Task: estimate the r2SCAN+rVV10 result for AlSnTe [R-3m].
Answer: total magnetic moment per atom 0.00 Bohr magnetons per atom

Q: What does r2SCAN+U give for VO<sub>2</sub> (vanadium dioxide) [Imma]?
A: The largest local moment is 0.82 Bohr magnetons, the magnetic polarization J is 0.16 T, the magnitude of the spin polarization at the Fermi level is 100 % and the min(E<sub>non</sub>-FM) − E<sub>FM</sub> is 43 meV per magnetic atom.

Q: What does r2SCAN+rVV10 give for K<sub>3</sub>SbSe<sub>3</sub>S [R3c] (gap: HSE06, wavelength: 589, thickness: 500)?
A: The theoretical Kane energy parameter of the lowest vertical band-to-band transition is 0.00 eV.

Q: What does r2SCAN+rVV10 give for K<sub>8</sub>Li<sub>6</sub>Be<sub>6</sub>GeF<sub>30</sub> [P3]?
A: The ρ is 2.22 g/cm³ and the cohesive energy per atom is 4.67 eV per atom.

Q: What does DFT (r2SCAN) give for BiNb2Se4 [R-3m]?
A: The ρ is 7.14 g/cm³, the formation energy ΔE<sub>cp</sub> relative to the most competing phases is 9 meV per atom, the cohesive energy per atom is 4.46 eV per atom and the total DOS at the Fermi energy is 0.52 per eV per atom.

Q: What does r2SCAN+U give for NiCO<sub>3</sub> (nickel(II) carbonate) [P6<sub>3</sub>22]?
A: The ρ is 4.26 g/cm³.
As measured, NiCO3 (R-3c) has a density of 4.3886 g/cm³ (X-ray density).

Task: estimate the DFT (r2SCAN) result for gray antimony (Sb).
Answer: atomic volume 31.6 Å³/atom
In the lab, it shows a volume of 29.96 Å³/atom (4 K, diffraction).

Q: What does hybrid DFT (HSE06) give for LiCaSb [Pnma]?
A: The theoretical smallest direct gap is 1.23 eV.